At the r2SCAN level, orthorhombic IrAsS (Pmn21) shows a bulk modulus of 173 GPa. According to r2SCAN, KVO2(SeO4)·H2O (P21/c) has a bulk modulus of 38 GPa. According to r2SCAN, Mg6PtBi2 (P-62m) has a bulk modulus of 50 GPa. According to r2SCAN+rVV10, monoclinic zirconium pentatelluride (Cm) has a bulk modulus of 22 GPa. According to r2SCAN+U, monoclinic lead cobalt tungstate (C2/m) has a bulk modulus of 149 GPa. Experimentally, HoPO4 (I41/amd) has a bulk modulus of 152 GPa (zircon, single crystal, 300 K, high-pressure single-crystal XRD). At the r2SCAN level, tetragonal holmium(III) phosphate (I41/amd) shows a bulk modulus of 159 GPa. At the PET-OMAD-S (machine-learned potential) level, tetragonal ZnAl2SnBi4 (I-42m) shows a bulk modulus of 39 GPa. At the r2SCAN level, orthorhombic Ba2Lu2O5 (Pbam) shows a bulk modulus of 95 GPa. At the r2SCAN level, tetragonal Zn2In2Bi (P4/mbm) shows a bulk modulus of 49 GPa. According to optB88-vdW, HfInS2 (R-3m) has a bulk modulus of 39 GPa. At the r2SCAN level, orthorhombic ZrPd3Au2 (Cmmm) shows a bulk modulus of 170 GPa. According to r2SCAN, SrRh3Ga2 (P6/mmm) has a bulk modulus of 134 GPa.